{"formula": "NiPS", "sg": "P4₁2₁2, tetragonal", "xc": "HSE06 hybrid DFT", "calculated band-gap energy [eV]": 1.75}
{"formula": "antifluorite beryllium carbide", "case": "at p = 10 GPa", "xc": "HSE06 hybrid DFT", "calculated band-gap energy [eV]": 1.97}
{"formula": "Sr₂LuTaO₆", "sg": "P2₁/m, monoclinic", "xc": "HSE06 hybrid DFT", "calculated band-gap energy [eV]": 4.49}
{"formula": "NaInO2", "sg": "R-3m", "case": "+3.6% biaxial strain in the (0001) plane, other dimensions held", "xc": "AM05", "calculated band-gap energy [eV]": 1.74, "measured": "unstrained NaInO2 (rhombohedral delafossite, R-3m): band gap = 3.9 eV (powder, diffuse reflectance spectroscopy)"}
{"formula": "PtRh", "sg": "R-3m", "xc": "DFT (PBEsol)", "calculated band-gap energy [eV]": 0.00}
{"formula": "BiGeTaO₆", "sg": "P-1, triclinic", "xc": "r²SCAN+rVV10", "calculated band-gap energy [eV]": 3.20}
{"formula": "ferroelectric LiNbO3", "sg": "R3c", "xc": "GW (G₀W₀@r²SCAN)", "calculated band-gap energy [eV]": 5.37, "measured": "band gap = 4.19 eV (ultraviolet reflectivity)"}
{"formula": "Ba₂ZnN₂", "sg": "I4/mmm, tetragonal", "xc": "HSE06 hybrid DFT", "calculated band-gap energy [eV]": 1.24}
{"formula": "antifluorite lithium sulphide", "case": "uniaxial strain ε = -1% along [111]", "xc": "DFT-LDA", "calculated band-gap energy [eV]": 3.11}
{"formula": "LiTl₂YCl₆", "sg": "Fm-3m, cubic", "xc": "HSE06 hybrid DFT", "calculated band-gap energy [eV]": 5.33}
{"formula": "GeBrF", "sg": "P2₁/c, monoclinic", "xc": "HSE06 hybrid DFT", "calculated band-gap energy [eV]": 4.19}
{"formula": "Cs4PbSnSe6", "sg": "Cm", "case": "+3% biaxial strain in the (001) plane, other dimensions held", "xc": "rev-vdW-DF2", "calculated band-gap energy [eV]": 0.99}
{"formula": "K₂Ta₃Cl₉", "sg": "C2/m, monoclinic", "xc": "r²SCAN+rVV10", "calculated band-gap energy [eV]": 1.45}
{"formula": "TlVS₃", "sg": "Cmc2₁, orthorhombic", "xc": "HSE06 with spin-orbit coupling", "calculated band-gap energy [eV]": 0.18}
{"formula": "HfZr₂N₃", "sg": "P-3m1, trigonal", "case": "uniaxial strain ε = +0.5% along [11-20]", "xc": "r2SCAN meta-GGA", "calculated band-gap energy [eV]": 0.00}
{"formula": "LuAl2B6", "sg": "P6/mmm", "xc": "DFT (PBEsol)", "calculated band-gap energy [eV]": 0.00}
{"formula": "KInF₃", "sg": "P-1, triclinic", "xc": "HSE06 hybrid DFT", "calculated band-gap energy [eV]": 4.70}
{"formula": "Pt₅GaP", "sg": "P4/mmm, tetragonal", "xc": "r2SCAN meta-GGA", "calculated band-gap energy [eV]": 0.00}
{"formula": "Li₂Mg₂GeO₅", "sg": "P2₁, monoclinic", "case": "start: r²SCAN", "xc": "GW (G₀W₀@r²SCAN)", "calculated band-gap energy [eV]": 6.80}
{"formula": "Sn2S3Se", "sg": "P3m1", "case": "-1% biaxial strain in the (0001) plane", "xc": "DFT-LDA", "calculated band-gap energy [eV]": 0.37}
{"formula": "ordered PbSn₀.₅Ge₀.₅", "sg": "P-4m2, tetragonal", "case": "uniaxial [110] strain of -3%, laterally clamped", "xc": "DFT (PBEsol)", "calculated band-gap energy [eV]": 0.00}
{"formula": "Sr2SeSO2", "sg": "Cm", "xc": "DFT (PBEsol)", "remark": "doubtful: the cells may differ in a second way, such as a distortion that only some of them made, so their differences needn't come from the stated change", "calculated band-gap energy [eV]": 0.86}
{"formula": "mercuric telluride", "sg": "F-43m, cubic", "xc": "MS2", "calculated band-gap energy [eV]": 0.00, "measured": "band gap = 0.0 eV (300 K)"}
{"formula": "B2 ScRu", "case": "biaxially strained by +1% in the (001) plane, cell otherwise fixed", "xc": "r2SCAN meta-GGA", "calculated band-gap energy [eV]": 0.00}
{"formula": "zinc-blende GaP", "sg": "F-43m", "xc": "DFT (PBEsol)", "calculated band-gap energy [eV]": 1.46, "measured": "band gap = 2.35 eV (an indirect gap, at 1.3 K)"}
{"formula": "ordered In₀.₅Ga₀.₅Se", "sg": "R3m, rhombohedral", "case": "two-dimensional structure, layer count 4", "xc": "r²SCAN+D4", "calculated band-gap energy [eV]": 0.91}
{"formula": "HfPtSi", "sg": "F-43m, cubic", "case": "+0.75% isotropic strain within the (111) plane", "xc": "GW (G₀W₀@PBE)", "calculated band-gap energy [eV]": 1.58}
{"formula": "LiSr₄B₃N₆", "sg": "Im-3m, cubic", "xc": "HSE06 hybrid DFT", "calculated band-gap energy [eV]": 3.21}
{"formula": "YGaN₂", "sg": "P3m1, trigonal", "case": "-1.5% isotropic strain within the (11-20) plane", "xc": "DFT (PBEsol)", "calculated band-gap energy [eV]": 0.86}
{"formula": "ordered CdTe₀.₅S₀.₅", "sg": "P-4m2, tetragonal", "xc": "PBE0@PBE", "calculated band-gap energy [eV]": 2.02}
{"formula": "Sr₂LaN₂Cl", "sg": "P-3m1, trigonal", "xc": "HSE06 hybrid DFT", "calculated band-gap energy [eV]": 2.02}
{"formula": "VFe₂", "sg": "I4/mmm, tetragonal", "xc": "r2SCAN meta-GGA", "calculated band-gap energy [eV]": 0.00}